Heat capacity at 300 K: theory against experiment

CsCl-type CsI (Pm-3m): calculated: PET-OMAD-S (machine-learned potential) 53.04 J/(K mol CsI); r2SCAN meta-GGA 54.2 J/(K mol CsI); DFT-LDA 53.04 J/(K mol CsI); GGA-PBEsol 54.52 J/(K mol CsI) | experiment: 52.8 J/(mol K) (heat capacity, CsCl type); 51.9 J/(mol K) (heat capacity, 298 K); 52 J/(mol K) (heat capacity, 300 K)
RuGa2 (Fddd): calculated: PET-OMAD-S (machine-learned potential) 71.7 J/(K mol RuGa2); GGA-PBEsol 71.1 J/(K mol RuGa2); r2SCAN meta-GGA 71.16 J/(K mol RuGa2) | experiment: 72.15 J/(mol K) (heat capacity, polycrystal, 300 K, laser flash)
NiAs-type PdTe: calculated: PET-OMAD-S (machine-learned potential) 49.98 J/(K mol PdTe); r2SCAN, quasi-harmonic to first order, at constant pressure, with the electrons' part, if any 51.2 J/(K mol PdTe); r2SCAN meta-GGA 51.2 J/(K mol PdTe); GGA-PBEsol 50.64 J/(K mol PdTe) | experiment: 51.3 J/(mol K) (heat capacity, kotulskite, 298.15 K); 12.23 cal/(mol K) (heat capacity, 298 K); 12.261 cal/(mol K) (heat capacity, 298 K)
pyrite-type OsS2 (Pa-3): calculated: GGA-PBEsol 62.52 J/(K mol OsS2); PET-OMAD-S (machine-learned potential) 63.66 J/(K mol OsS2) | experiment: 14.861 cal/(mol K) (heat capacity, 298 K); 62.18 J/(mol K) (heat capacity, cubic, 298 K)